Computed values

| crystal | space group | case | theory | result | observed |
|---|---|---|---|---|---|
| C10H6B2F4N4 | C2/m | at 2 GPa | r2SCAN+D3(BJ) | lattice parameter along the a axis 10.63 Å; length of lattice vector b 9.147 Å; length of lattice vector c 5.144 Å; density 1.915 g/cc; mean NN distance 1.218 Å; d_min(H–first shell) 1.062 Å | C10H6B2F4N4 (C2/m): a = 10.974, b = 9.604, c = 5.526 Å (295 K, X-ray diffraction, on the paper's own axes) |
| monoclinic In₅GaN₆ | P2, #3 | Sn_In (site 2 of 3), 1 out of 10 | r²SCAN | lattice parameter along the a axis 4.915 Å; length of lattice vector b 4.914 Å; length of lattice vector c 7.829 Å; average bond length at the dopant site (4 nearest neighbors) 2.119 Å; change in average atomic volume 0.626 % | - |
| Bi3InTe6 | Cm | I substituting for Te (site 6 of 6), 1 in 18 | rVV10 | lattice parameter along the a axis 7.760 Å; length of lattice vector b 4.452 Å; length of lattice vector c 20.70 Å; average bond length at the dopant site (3 nearest neighbors) 3.209 Å; change in average atomic volume 0.197 % | - |
| rhombohedral SrCa₂Cu₉ | R3̄m, #166 | - | r²SCAN | lattice parameter along the a axis 5.243 Å; length of lattice vector c 24.82 Å; density 6.234 g/cc; mean NN distance 2.642 Å; d_min(Ca–first shell) 3.034 Å; maximum first-shell Ca–neighbour separation r_max 3.547 Å | - |
| InGa3PAs3 | P3m1 | Te substituting for P, 1 in 4 | r²SCAN | lattice parameter along the a axis 4.091 Å; length of lattice vector c 13.38 Å; average bond length at the dopant site (4 nearest neighbors) 2.771 Å; change in average atomic volume 3.191 % | - |
| cubic Na₂WO₄ | - | - | LAK | lattice parameter along the a axis 9.055 Å | a = 9.13 Å (298 K, time-of-flight neutron powder diffraction) |
| cubic ZrV₄W | F4̄3m, #216 | pressurized to 9 GPa | r²SCAN | lattice parameter along the a axis 7.040 Å; density 9.116 g/cc; mean NN distance 2.630 Å; d_min(V–first shell) 2.485 Å; maximum first-shell V–neighbour separation r_max 2.492 Å; relative volume change -4.191 % | - |
| RuNi4Al5 | P4/mmm | -0.75% uniaxial strain along [001] | r²SCAN | lattice parameter along the a axis 2.935 Å; length of lattice vector c 14.00 Å; density 6.481 g/cc; mean NN distance 2.498 Å; d_min(Ni–first shell) 2.481 Å; maximum first-shell Ni–neighbour separation r_max 2.935 Å | - |
| orthorhombic Sc₂S₃ | Fddd, #70 | pressurized to 0.5 GPa | HSE | lattice parameter along the a axis 7.395 Å; length of lattice vector b 10.38 Å; length of lattice vector c 22.04 Å; density 2.922 g/cc; mean NN distance 2.552 Å; d_min(Sc–first shell) 2.549 Å | Sc2S3 (orthorhombic, Fddd) at ambient pressure: density 2.91 g/cm³ (298 K) |
| monoclinic MgPb₄Se₅ | C2/m, #12 | Li_Pb (site 1 of 2), 1 out of 12 | r²SCAN | lattice parameter along the a axis 7.323 Å; length of lattice vector b 4.213 Å; length of lattice vector c 17.63 Å; average bond length at the dopant site (6 nearest neighbors) 2.930 Å; change in average atomic volume -2.697 % | - |
| rhombohedral CsRb₂Ag₃As₂ | R3̄m, #166 | - | HSE | lattice parameter along the a axis 6.329 Å; length of lattice vector c 21.98 Å; density 5.078 g/cc; mean NN distance 2.977 Å; d_min(As–first shell) 2.550 Å; maximum first-shell As–neighbour separation r_max 2.550 Å | - |
| rock-salt RbBr | - | - | HSE06+D3 | lattice parameter along the a axis 6.788 Å | a = 6.86 Å |
| cubic BaCrF₆ | Fm3̄m, #225 | moments aligned in the same direction | GGA-PBEsol | lattice parameter along the a axis 8.765 Å; density 2.992 g/cc; mean NN distance 1.915 Å | - |
| monoclinic Ag₅Te₂Se | C2/c, #15 | - | r²SCAN | lattice parameter along the a axis 4.637 Å; length of lattice vector b 13.68 Å; length of lattice vector c 13.21 Å; density 6.926 g/cc; mean NN distance 2.657 Å; β (conventional cell) 90.80 degrees | - |
| beta-Na2S2 | P63/mmc | - | rVV10 | lattice parameter along the a axis 4.462 Å; length of lattice vector c 10.161 Å | a = 4.494, c = 10.228 Å (β, Li2O2 type, X-ray diffraction) |
| CdSnP₂ chalcopyrite | - | - | vdW-DF-cx | lattice parameter along the a axis 5.906 Å; length of lattice vector c 11.580 Å | a = 5.9, c = 11.513 Å (X-ray diffraction) |
| monoclinic Fe₅Co₃B₄ | Cm, #8 | Zn_Fe (site 4 of 5), 1 out of 15 | r²SCAN | lattice parameter along the a axis 7.120 Å; length of lattice vector b 4.204 Å; length of lattice vector c 7.191 Å; average bond length at the dopant site (15 nearest neighbors) 2.519 Å; change in average atomic volume 0.531 % | - |
| chalcopyrite CuFeS₂ | - | - | r2SCAN+rVV10 | lattice parameter along the a axis 5.242 Å; length of lattice vector c 10.348 Å | a = 5.29 Å (chalcopyrite, 298 K) |
| RbPtO6I | P312 | - | r²SCAN | lattice parameter along the a axis 5.189 Å; length of lattice vector c 6.408 Å; density 5.595 g/cc; mean NN distance 2.030 Å | - |
| Ga4Al2PAs5 | R3 | - | HSE | lattice parameter along the a axis 6.889 Å; length of lattice vector c 19.65 Å; density 4.556 g/cc; mean NN distance 2.420 Å; mean As–neighbor distance (4 nearest neighbors) 2.454 Å | - |
| AlB2-type NbB2 | P6/mmm | - | r2SCANh | lattice parameter along the a axis 3.101 Å; length of lattice vector c 3.301 Å | a = 3.089, c = 3.303 Å (ε, hexagonal) |
| tetragonal Rb₂In₂PbSn | P4mm, #99 | - | r²SCAN | lattice parameter along the a axis 4.955 Å; length of lattice vector c 8.946 Å; density 5.492 g/cc; mean NN distance 3.279 Å; mean Rb–neighbor distance (9 nearest neighbors) 3.842 Å | - |
| tetragonal MgPtPd₂ | P4/mmm, #123 | - | r²SCAN | lattice parameter along the a axis 3.952 Å; length of lattice vector c 3.889 Å; density 11.82 g/cc; mean NN distance 2.772 Å; d_min(Pt–first shell) 2.772 Å; maximum first-shell Pt–neighbour separation r_max 2.794 Å | - |
| tetragonal LaAsO₄ | I4₁/amd, #141 | (001) in-plane biaxial strain of -3% | HSE | lattice parameter along the a axis 7.181 Å; length of lattice vector c 6.707 Å; density 5.336 g/cc; mean NN distance 1.801 Å; d_min(La–first shell) 2.374 Å; maximum first-shell La–neighbour separation r_max 2.611 Å | - |